{"formula": "Nb4O5", "sg": "P42/nmc", "xc": "r²SCAN", "ab-plane hole mass [m0]": 1.8, "m_h* (∥ c) [m0]": 3.1}
{"formula": "Dy2O3", "sg": "P-3m1", "case": "N on O's site, site 1a at 0 0 0", "xc": "r2SCAN with HSE06 band edges", "number of singly occupied orbitals in the +2 charge state": 1, "number of singly occupied orbitals in the +1 charge state": 0.00, "number of singly occupied orbitals in the 0 charge state": 1, "number of singly occupied orbitals in the -1 charge state": 0.00}
{"formula": "amorphous Ag0.1As0.17S0.73", "xc": "r2SCAN+rVV10", "remark": "a learned potential made the glass", "specific mass [g/cm3]": 3.19}
{"formula": "Ba4ZnGa", "sg": "P4/mmm", "xc": "r2SCAN+rVV10", "plasma frequency [eV]": 2.88, "root-mean-square Fermi velocity [×10⁵ m/s]": 4.66, "resistivity–mean free path product (ρλ) [×10⁻¹⁶ Ω m²]": 28.7, "ω_p,min [eV]": 1.35, "Drude plasma energy (maximum over directions) [eV]": 3.39, "resistivity scaling figure of merit ρλ for the best axis [×10⁻¹⁶ Ω m²]": 21.0}
{"formula": "Ni2PtGe4", "sg": "R-3m", "xc": "r²SCAN", "hyperbolic window width [eV]": 0.00, "average imaginary part of the interband relative permittivity (800–2500 nm)": 31}
{"formula": "MgHgSe2", "sg": "Pna21", "xc": "r2SCAN+rVV10", "n(Hg 5d) per atom summed over filled states": 10, "occupied Hg 5d band center relative to the valence band maximum [eV]": -6.08, "n(Se 4p) per atom summed over filled states": 5.2, "occupied Se 4p band center relative to the valence band maximum [eV]": -1.88}
{"formula": "Ca4Ag5Au2", "sg": "P2/m", "xc": "r²SCAN", "N_3d(E_F) of Ca in states/(eV·Ca atom)": 0.33, "N_4d(E_F) of Ag in states/(eV·Ag atom)": 0.030, "N_5d(E_F) of Au in states/(eV·Au atom)": 0.049}
{"formula": "C4H10Cl4MoO2", "sg": "Cc", "xc": "r2SCAN+rVV10", "electron effective mass along the c axis [m0]": 24}
{"formula": "Cd3Te2S", "sg": "P3m1", "xc": "r2SCAN+SOC", "remark": "The undoped crystal's own electrons and holes change the coefficient by 10 μV/K or more up to 10¹⁸ per cm³ at 600 K and up to 10¹⁹ at 900 K, and the second set's often at heavier doping and lower temperature too. Those values, of which some even have their sign reversed, hang on the gap, and on giving electrons and holes the same relaxation time. r2SCAN usually makes a gap too narrow. HSE06 gives these bands a gap of 0.70 eV", "intrinsic σ/τ along the a axis at 300 K [×10¹⁸ per Ω m s]": 0.0015, "intrinsic σ/τ along the a axis at 600 K [×10¹⁸ per Ω m s]": 0.10, "intrinsic σ/τ along the a axis at 900 K [×10¹⁸ per Ω m s]": 0.50, "intrinsic c-axis conductivity normalised by the relaxation time τ at 300 K [×10¹⁸ per Ω m s]": 0.00094, "intrinsic c-axis conductivity normalised by the relaxation time τ at 600 K [×10¹⁸ per Ω m s]": 0.070, "intrinsic c-axis conductivity normalised by the relaxation time τ at 900 K [×10¹⁸ per Ω m s]": 0.36}
{"formula": "C7H3NO4Zn", "sg": "Pna21", "xc": "r2SCAN+rVV10", "energy above the ground-state hull [meV/atom]": 210, "cohesive energy [eV per atom]": 5.48, "volumetric mass density [g/cm3]": 2.22}
{"formula": "V4SnC2P", "sg": "P-6m2", "xc": "r²SCAN", "remark": "metallic, and in good metals electrons carry most of the heat", "B/G": 1.71, "longitudinal elastic wave velocity (v_l) [km s⁻¹]": 7.11, "speed of sound (transverse waves) [km s⁻¹]": 4.07, "average elastic wave velocity v_m [km s⁻¹]": 4.53, "Debye temperature [K]": 585, "κ_ph,min [W/m·K]": 1.6}
{"formula": "Sc2SSe2", "sg": "R3m", "xc": "SevenNet-l3i5+D3(BJ) (machine-learned potential)", "shear modulus (VRH average) [GPa]": 21.24, "VRH Young's modulus [GPa]": 55.26, "elastic stiffness constant C11 [GPa]": 97.20, "elastic stiffness constant C12 [GPa]": 34.76, "elastic stiffness constant C13 [GPa]": 24.08, "elastic stiffness constant C33 [GPa]": 66.16}
{"formula": "BaP2O4H4", "sg": "Ccce", "xc": "r2SCAN+D3(BJ)", "remark": "doubtful", "cell length b [Å]": 15.02, "expt.": "a = 6.239, b = 15.584, c = 6.173 Å (296 K, diffraction, on the paper's own axes)"}
{"formula": "PdTiO4", "sg": "Cmmm", "case": "at 300 K", "xc": "r²SCAN", "cubic anharmonic force as a percentage of the harmonic force at classical thermal displacements": 13, "% of heat-carrying phonon scattering from 4ph processes": 10, "wave-like tunneling share of κ_L in percent": 2}
{"formula": "CaHfGeO5", "sg": "C2/c", "case": "holes", "xc": "HSE06+SOC", "Seebeck coefficient at 600 K and a carrier concentration of 1e+18 cm⁻³ [μV K⁻¹]": 768, "Seebeck coefficient at 600 K and a carrier concentration of 1e+19 cm⁻³ [μV K⁻¹]": 570, "Seebeck coefficient at 600 K and a carrier concentration of 1e+20 cm⁻³ [μV K⁻¹]": 372, "Seebeck coefficient at 600 K and a carrier concentration of 1e+21 cm⁻³ [μV K⁻¹]": 181}
{"formula": "germanium diselenide (GeSe2)", "sg": "Ibam", "case": "free holes", "xc": "r2SCAN+SOC", "remark": "The undoped crystal's own electrons and holes change the coefficient by 10 μV/K or more up to 10¹⁸ per cm³ at 900 K, and the second set's often at heavier doping and lower temperature too. Those values hang on the gap, and on giving electrons and holes the same relaxation time. r2SCAN usually makes a gap too narrow. HSE06 gives these bands a gap of 1.71 eV", "Seebeck coefficient at 600 K and a carrier concentration of 1e+18 cm⁻³ [μV K⁻¹]": 708, "Seebeck coefficient at 600 K and a carrier concentration of 1e+19 cm⁻³ [μV K⁻¹]": 511, "Seebeck coefficient at 600 K and a carrier concentration of 1e+20 cm⁻³ [μV K⁻¹]": 319, "Seebeck coefficient at 600 K and a carrier concentration of 1e+21 cm⁻³ [μV K⁻¹]": 149}
{"formula": "Lu3SbO7", "sg": "Cmcm", "xc": "HSE06", "cell volume per atom [Å^3/atom]": 12.7}
{"formula": "MgCdHg2Se4", "sg": "I-42m", "case": "uniaxial [100] strain of +0.8%", "xc": "HSE06", "theoretical band gap [eV]": 1.07}
{"formula": "Ti6Ta2Mo", "sg": "P-3", "xc": "r²SCAN", "minimum Ti–Mo interatomic distance [Å]": 2.66, "minimum Ti–Ta interatomic distance [Å]": 2.74}
{"formula": "Zn3Sn2O7", "sg": "Cmc21", "case": "at 600 K", "xc": "r²SCAN", "lattice thermal conductivity κ_L in the a direction [W/m·K]": 3.2, "phonon thermal conductivity along b [W/m·K]": 3.2, "κ_L along c [W/m·K]": 3.2}
{"formula": "AsSeI", "sg": "C2/m", "xc": "AK13", "orientationally averaged effective hole mass (harmonic average) [m0]": 0.958}
{"formula": "Bi3AsTe3", "sg": "P21/m", "xc": "r2SCAN+rVV10", "cell volume per atom [Å^3/atom]": 33.4}
{"formula": "GaAlO3", "sg": "Pnma", "xc": "r²SCAN", "median optical transition energy E_med [eV]": 11.46}
{"formula": "AgBiCu2F8", "sg": "I422", "xc": "r²SCAN", "energy above the ground-state hull [meV/atom]": 1, "cohesive energy [eV per atom]": 3.65, "volumetric mass density [g/cm3]": 6.14, "E_form (SOC) [eV per atom]": -1.936}
{"formula": "V3O5F3", "sg": "Cc", "xc": "r2SCAN+U", "theoretical min. direct gap [eV]": 0.67}
{"formula": "BaNb2O4", "sg": "Pbcm", "xc": "r²SCAN", "volumetric mass density [g/cm3]": 6.42, "formation energy with respect to competing phases [meV/atom]": 44, "cohesive energy [eV per atom]": 6.60}
{"formula": "witherite (BaCO3)", "sg": "Pnma", "case": "interstitial Cu, in the growth that favours it most", "xc": "r2SCAN with HSE06 band edges", "remark": "further charges may be stable", "formation energy at the VBM for charge state 0 [eV]": 4.07, "formation energy at the VBM for charge state -1 [eV]": 8.50}
{"formula": "PbCuAsO4", "sg": "P-1", "case": "calculated at 600 K", "xc": "r²SCAN", "lattice thermal conductivity along the a axis within a single 100 nm grain [W/m·K]": 0.95, "κ_L ∥ b (within one 100 nm grain) [W/m·K]": 0.78, "κ_L along c in a single 100 nm grain [W/m·K]": 0.91}
{"formula": "CeFe9Si4", "sg": "I4/mcm", "xc": "r²SCAN", "density of electronic states at ε_F [per eV per atom]": 0.76}
{"formula": "Co5FeO12", "sg": "C2/m", "xc": "r2SCAN+U+rVV10 shifted to the HSE06 gap", "theoretical absorption threshold measured from the band-gap energy [eV]": 0.22, "photon energy at which the direct absorption coefficient reaches 10 μm⁻¹ [eV]": 2.27, "direct optical absorption coefficient α at λ = 589 nm [per μm]": 0.00, "ideal solar cell efficiency for a 0.5 μm thick absorber with direct absorption only [%]": 16.1}
{"formula": "Pd8Ge2Sb", "sg": "C2/m", "xc": "r²SCAN", "n(Sb 5s) per atom summed over filled states": 1.5, "DOS-weighted average of E − E_F over occupied Sb 5s states [eV]": -10.33, "n(Sb 5p) per atom summed over filled states": 3.2, "DOS-weighted average of E − E_F over occupied Sb 5p states [eV]": -4.35}
{"formula": "Gd3Ni6Al2", "sg": "Im-3m", "xc": "r²SCAN", "magnitude of the Ni quadrupole coupling constant [MHz]": 10.6, "highest pure quadrupole resonance frequency of nickel [MHz]": 5.41, "zz component of the Al electric-field-gradient tensor in its principal axis system [×10²¹ V/m²]": 2.39, "EFG asymmetry (Al)": 0.00, "magnitude of the Al quadrupole coupling constant [MHz]": 8.48, "highest pure quadrupole resonance frequency of aluminum [MHz]": 2.54}